How well do first-principles methods describe NaCl-type CaSe?

### Electronic dielectric constant
| source | value | notes |
|---|---|---|
| PBE+D3 | 5.691 | calculated |
| GGA-PBEsol | 5.841 | calculated |
| PBE0 | 4.92 | calculated |
| r²SCAN | 5.08 | calculated |
| GGA-PBE | 5.623 | calculated |
| r2SCAN+D3 | 5.12 | calculated |
| HSE | 4.96 | calculated |
| RPBE | 5.43 | calculated |
| r2SCAN+rVV10 shifted to the HSE06 gap | 5 | calculated |
| BLYP | 5.39 | calculated |
| HSE06+D3 | 5.07 | calculated |
| LDA | 6.037 | calculated |
| HSEsol | 5.07 | calculated |
| r2SCAN+rVV10 | 5.13 | calculated |
| lab | 5.04 | rock-salt |
| lab | 5.1 | rock-salt |

### Heat capacity at 300 K
| source | value | notes |
|---|---|---|
| r²SCAN | 48.4 J/(K mol CaSe) | calculated |
| LDA | 48.2 J/(K mol CaSe) | calculated |
| GGA-PBEsol | 48.48 J/(K mol CaSe) | calculated |
| PET-OMAD-S (machine-learned potential) | 48.56 J/(K mol CaSe) | calculated |
| PBEsol, quasi-harmonic to first order, at constant pressure, with the electrons' part, if any | 48.6 J/(K mol CaSe) | calculated |
| GGA-PBE | 48.8 J/(K mol CaSe) | calculated |
| lab | 11.5 cal/(mol K) | heat capacity, 298.15 K |

### Bulk modulus
| source | value | notes |
|---|---|---|
| PBE0 | 50.5 GPa | calculated |
| B3LYP | 47.5 GPa | calculated |
| optB88-vdW | 51.7 GPa | calculated |
| r²SCAN | 52 GPa | calculated |
| RPA, on the r2SCAN+rVV10 structure | 53.4 GPa | calculated |
| RPBE | 43.3 GPa | calculated |
| PET-OMAD-S (machine-learned potential) | 47.76 GPa | calculated |
| GGA-PBE | 47.9 GPa | calculated |
| BEEF-vdW | 45.2 GPa | calculated |
| MS2 | 52 GPa | calculated |
| HSE | 50.3 GPa | calculated |
| LDA | 57.3 GPa | calculated |
| BLYP | 44.4 GPa | calculated |
| OFR2 | 54.5 GPa | calculated |
| lab | 51 GPa | - |

### TO phonon
| source | value | notes |
|---|---|---|
| PBE0 | 177 cm⁻¹ | calculated |
| LDA | 191 cm⁻¹ | calculated |
| HSE | 177 cm⁻¹ | calculated |
| GGA-PBEsol | 182 cm⁻¹ | calculated |
| vdW-DF-cx | 184 cm⁻¹ | calculated |
| OFR2 | 186 cm⁻¹ | calculated |
| HSEsol | 185 cm⁻¹ | calculated |
| RPBE | 156 cm⁻¹ | calculated |
| vdW-DF3-opt2 | 184 cm⁻¹ | calculated |
| r2SCAN+D4 | 183 cm⁻¹ | calculated |
| SCAN | 181 cm⁻¹ | calculated |
| GGA-PBE | 169 cm⁻¹ | calculated |
| HSE06+D3 | 199 cm⁻¹ | calculated |
| BEEF-vdW | 160 cm⁻¹ | calculated |
| lab | 168 cm⁻¹ | - |

### LO phonon
| source | value | notes |
|---|---|---|
| r²SCAN | 265 cm⁻¹ | calculated |
| LDA | 268 cm⁻¹ | calculated |
| B3LYP | 257 cm⁻¹ | calculated |
| RPBE | 245 cm⁻¹ | calculated |
| GGA-PBE | 253 cm⁻¹ | calculated |
| PBE+D3 | 265 cm⁻¹ | calculated |
| GGA-PBEsol | 260 cm⁻¹ | calculated |
| HSE | 263 cm⁻¹ | calculated |
| r2SCAN+rVV10 | 268 cm⁻¹ | calculated |
| BLYP | 246 cm⁻¹ | calculated |
| HSEsol | 269 cm⁻¹ | calculated |
| HSE06+D3 | 279 cm⁻¹ | calculated |
| revPBE+D3 | 271 cm⁻¹ | calculated |
| PBE0 | 264 cm⁻¹ | calculated |
| lab | 220 cm⁻¹ | - |

### Cohesive energy
| source | value | notes |
|---|---|---|
| r²SCAN | 4.63 eV/atom | calculated |
| the RPA on formation and cohesion (on r2SCAN's orbitals) | 4.26 eV/atom | calculated |
| RPA, on the r2SCAN+rVV10 structure | 4.26 eV/atom | calculated |
| r2SCAN+rVV10 | 4.79 eV/atom | calculated |
| diffusion Monte Carlo on cohesion (with LDA's fixed nodes) | 4.56 eV/atom | calculated |
| diffusion Monte Carlo, on the r2SCAN+rVV10 structure | 4.54 eV/atom | calculated |
| AFQMC, on the r2SCAN+rVV10 structure | 4.52 eV/atom | calculated |
| lab | 185 kcal/mol, or 4.01 eV per atom | - |
| lab | 191 kcal/mol, or 4.14 eV per atom | 298 K |
| lab | 776 kJ/mol, or 4.02 eV per atom | heats of formation |

### Highest zone-center phonon (calculated without LO-TO splitting)
| source | value | notes |
|---|---|---|
| PBE+D3 | 178.4 cm⁻¹ | calculated |
| vdW-DF3-opt2 | 184 cm⁻¹ | calculated |
| HSE | 177 cm⁻¹ | calculated |
| PBE+D3(BJ) | 187 cm⁻¹ | calculated |
| r2SCAN+D4 | 183 cm⁻¹ | calculated |
| GGA-PBEsol | 181.8 cm⁻¹ | calculated |
| vdW-DF-cx | 184 cm⁻¹ | calculated |
| revPBE+D3 | 192 cm⁻¹ | calculated |
| PBE0 | 177 cm⁻¹ | calculated |
| GGA-PBE | 169.8 cm⁻¹ | calculated |
| r²SCAN | 179.8 cm⁻¹ | calculated |
| LDA | 191.9 cm⁻¹ | calculated |
| optB88-vdW | 180 cm⁻¹ | calculated |
| BLYP | 154 cm⁻¹ | calculated |
| lab | 168 cm⁻¹ | single crystal, infrared reflection |

### Band gap
| source | value | notes |
|---|---|---|
| GW (G₀W₀@PBE) | 3.59 eV | calculated |
| GGA-PBE | 2.08 eV | calculated |
| GGA-PBEsol | 1.88 eV | calculated |
| G₀W₀@r2SCAN, plus r2SCAN's shift by spin-orbit coupling, on the r2SCAN+rVV10 structure | 3.87 eV | calculated |
| r²SCAN | 2.53 eV | calculated |
| WC+SOC | 1.73 eV | calculated |
| mBJ | 2.80 eV | calculated |
| r2SCAN+rVV10 | 2.45 eV | calculated |
| HSEsol | 2.85 eV | calculated |
| GW (G₀W₀@LDA) | 3.30 eV | calculated |
| vdW-DF-cx | 1.97 eV | calculated |
| HSE | 3.00 eV | calculated |
| GW (G₀W₀@r2SCAN) | 3.86 eV | calculated |
| r2SCAN+D3(BJ) | 2.46 eV | calculated |
| lab | 3.85 eV | - |

### Lattice constant a
| source | value | notes |
|---|---|---|
| GGA-PBE | 5.959 Å | calculated |
| LDA | 5.792 Å | calculated |
| r2SCAN-L | 5.91 Å | calculated |
| BEEF-vdW | 6.002 Å | calculated |
| r2SCAN+D4 | 5.917 Å | calculated |
| r²SCAN | 5.943 Å | calculated |
| revPBE+D3 | 5.848 Å | calculated |
| PBE0 | 5.945 Å | calculated |
| HSE | 5.94 Å | calculated |
| rVV10 | 5.959 Å | calculated |
| GGA-PBEsol | 5.876 Å | calculated |
| rev-vdW-DF2 | 5.903 Å | calculated |
| vdW-DF2 | 6.049 Å | calculated |
| revTPSS | 5.932 Å | calculated |
| lab | 5.916 Å | NaCl type, 298 K |
| lab | 5.91 Å | rocksalt |
| lab | 5.924 Å | rock salt |

### Formation energy
| source | value | notes |
|---|---|---|
| SevenNet-l3i5 (machine-learned potential) | -2.023 eV/atom | calculated |
| GGA-PBEsol | -2.049 eV/atom | calculated |
| optB88-vdW | -2.18 eV/atom | calculated |
| GGA-PBE | -2.03 eV/atom | calculated |
| LDA | -2.115 eV/atom | calculated |
| PBE0 | -2.235 eV/atom | calculated |
| vdW-DF2 | -2.173 eV/atom | calculated |
| HSE06+D3 | -2.338 eV/atom | calculated |
| the RPA on formation and cohesion (on r2SCAN's orbitals) | -2.29 eV/atom | calculated |
| HSE | -2.212 eV/atom | calculated |
| r²SCAN | -2.324 eV/atom | calculated |
| rVV10 | -2.075 eV/atom | calculated |
| LAK | -2.234 eV/atom | calculated |
| vdW-DF-cx | -2.105 eV/atom | calculated |
| lab | -88 kcal/mol, or -1.91 eV/atom | formation enthalpy, 298 K |
| lab | -368.2 kJ/mol, or -1.908 eV/atom | formation enthalpy, B1, 298.15 K |
| lab | -364 kJ/mol, or -1.89 eV/atom | formation enthalpy, cubic |